* PdPt2P (palladium platinum phosphide) (Cmcm): r2SCAN meta-GGA colour parameter L* 78, color coordinate a* 0.00, colour coordinate b* 7, chroma in the CIE L*a*b* colour space 7
* ordered CuAlSe0.5S1.5 (C2), n-type conduction: HSE06 with spin–orbit coupling highest power factor normalised by the relaxation time at 300 K 5.5 ×10¹⁰ W/(m K² s), highest power factor normalised by the relaxation time at 600 K 20 ×10¹⁰ W/(m K² s), highest power factor normalised by the relaxation time at 900 K 39 ×10¹⁰ W/(m K² s)
* C14H12O2 (P-1): r2SCAN+rVV10 shortest C–H bond length 1.08 Å, shortest C–O bond length 1.22 Å, distance between nearest carbon atoms 1.33 Å
* CuMg(SO4)2 (P21/c): r2SCAN+U number of electrons in occupied 3d states per Cu atom 9.2, occupied Cu 3d band centre relative to the VBM -3.24 eV, number of electrons in occupied 3p states per S atom 1.2, occupied S 3p band centre relative to the VBM -6.30 eV, number of electrons in occupied 2p states per O atom 5.0, occupied O 2p band centre relative to the VBM -3.06 eV
* V2WRu (Fm-3m), at 3 GPa: SG4 lowest optical phonon frequency at Γ (imaginary shown as negative) 211.1 cm^-1
* PbGeI4 (C2/m): r2SCAN+rVV10 electron effective mass m* 0.39 m₀
* CaCoF4 (calcium cobalt fluoride) (I41/a): r2SCAN+U formation energy -3.3 eV/atom
* ferric arsenate (P6422): HSE06 hybrid DFT max abs(m) in Fe atomic spheres 3.87 Bohr magnetons, max abs(m) in O atomic spheres 0.12 Bohr magnetons [lab value: FeAsO4 (P21/c): ordered moment 4.01 μB (for Fe, 4.2 K, time-of-flight neutron powder diffraction)]